Calculated properties

According to HSE12+SOC, C3H3FN2O3 (P2_1/m) has a calculated E_g (direct) of 5.098 eV.
At the r²SCAN level, NiGaSi (R-3m) shows a modulus of elasticity in shear of 48 GPa and a Young's modulus of 129 GPa.
According to PBEsol, MnRh2Pt6 (C2/m) (remark: not the ground state) has an avg. NN distance at the Pt site (12 neighbors) of 2.743 angstrom.
At the r²SCAN level, La2Rh3IrSb4 (P-4m2) shows a logarithmic volume derivative of the magnetic moment of 3.42 and a bulk modulus (K) of 125 GPa.
At the r2SCAN+rVV10 level, TaWS4 (Cmm2) shows an optical reflectivity R at 450 nm of 34 %, an optical reflectivity R at 550 nm of 30 %, an optical reflectivity R at 633 nm of 26 % and an optical reflectivity R at 650 nm of 25 %.
At the r²SCAN level, FeAu2 (C2/m) shows a largest sphere-integrated spin magnetisation of 3.14 μ_B.
According to PET-MAD-S 1.6 (machine-learned potential), SnPo (F-43m) has a mean atomic volume of 48 Å^3/atom.
According to r²SCAN, ordered Y3CSe1.5S0.5 (C2/m) has an interband contribution to ε_2 at 0.5 eV of 18, an interband contribution to ε_2 at 0.75 eV of 9.2, an interband contribution to ε_2 at 1 eV of 5.0, an interband contribution to ε_2 at 1.25 eV of 2.8, an interband contribution to ε_2 at 1.5 eV of 2.1 and an interband contribution to ε_2 at 2 eV of 4.6.
According to r2SCAN+rVV10, 1L-LaOCl/1L-BiTeI has a binding energy between the layers of 9.92 meV/Å², an interlayer distance d of 3.50 angstrom and an interface dipole of -0.0185 eV.
At the r2SCAN+rVV10 level, PtBi2Te (R-3m) shows an optical reflectivity R at 450 nm of 75 %, an optical reflectivity R at 550 nm of 81 %, an optical reflectivity R at 633 nm of 81 % and an optical reflectivity R at 650 nm of 81 %.
According to r2SCAN+rVV10, GeSi9C2 (P3m1) has a density of states within about 0.4 eV of the Fermi energy of 0.109 states/eV per atom.
At the r²SCAN level, NiAsP (P2_13) shows an average Bader charge of Ni of 0.14 e, an average Bader charge of As of 0.06 e and an average Bader charge of P of -0.20 e.
At the PBEsol level, RuCo2Pt5Ni2 (P2/m) shows a mean atomic volume of 13 Å^3/atom.
According to r2SCAN + spin-orbit coupling, conduction electrons in ε-thulium(III) sulfide has a thermoelectric power at 600 K and a carrier density of 1e+18 cm⁻³ of -752 μV K⁻¹, a thermoelectric power at 600 K and a carrier density of 1e+19 cm⁻³ of -553 μV K⁻¹, a thermoelectric power at 600 K and a carrier density of 1e+20 cm⁻³ of -355 μV K⁻¹ and a thermoelectric power at 600 K and a carrier density of 1e+21 cm⁻³ of -161 μV K⁻¹.
According to r²SCAN, La2Ag3Zn4Ga (P-4m2) has a ratio of absorption cross-section to particle volume for a small sphere suspended in water at wavelengths of 400 to 700 nm of 26 μm²/μm³ and a ratio of absorption cross-section to particle volume for a small sphere suspended in water at wavelengths of 700 to 1350 nm of 4.4 μm²/μm³.
According to r2SCAN+U, Mg30ZnVO32 (P4/mmm) has a spacing between the uppermost valence band and the next one of like spin of 0.00 eV and an absolute VBM↑–VBM↓ separation of 2.84 eV.
At the r²SCAN level, Ta2NiIr (I4/mmm) shows an elastic tensor component C11 of 310 GPa, an elastic tensor component C12 of 254 GPa, an elastic tensor component C13 of 193 GPa, an elastic tensor component C33 of 427 GPa, an elastic tensor component C44 of 130 GPa and an elastic tensor component C66 of 120 GPa.
According to r2SCAN + spin-orbit coupling, HgZrTeO6 (P-31c) has an E_g (r2SCAN+SOC) of 1.82 eV.
According to HSE06, a tantalum-for-hafnium substitution neighboring a missing hafnium atom (Ta_Hf–V_Hf) in ordered Hf0.5Zr0.5O2 (Pc) (atomically ordered alloy) (remark: Ta_Hf–v_Hf(-5) may not be converged; shallow levels aren't counted) has a minimum stable charge of -5 e.
According to PBEsol, Sc2Pd2Sn (P4/mbm) has a softest optical mode frequency at q = 0 (negative if unstable) of 74.80 cm-1.
According to HSE06+D3, WMoS4 (P-6m2) has a calculated band gap of 1.3 eV. Experimentally, WMoS4 (alloy, P63/mmc) has a band gap of 1.4 eV (photoluminescence at ambient conditions).
At the rev-vdW-DF2 level, Ge8SiC7 (P3m1) (+0.8% (0001) biaxial strain) shows a density of states within about 0.4 eV of the Fermi energy of 0.250 states/eV per atom, an elastic strain energy of 1.402 meV/atom and a direction-averaged in-plane stress σ_ip (positive for tension) of 1.902 GPa.
According to HSE06, LaY3Ag2 (P4/mmm) (+3.6% [110] uniaxial strain, lateral dimensions fixed) has a calculated band gap of 0.0 eV.
According to r²SCAN, lithium oxide (P4_2/mnm) (T = 600 K) has a phononic part of the thermal conductivity for heat flow along the crystallographic a axis of 7.6 W/m-K, a κ_lat (b axis) of 7.6 W/m-K and a c-axis phonon thermal conductivity k_ph of 13 W/m-K.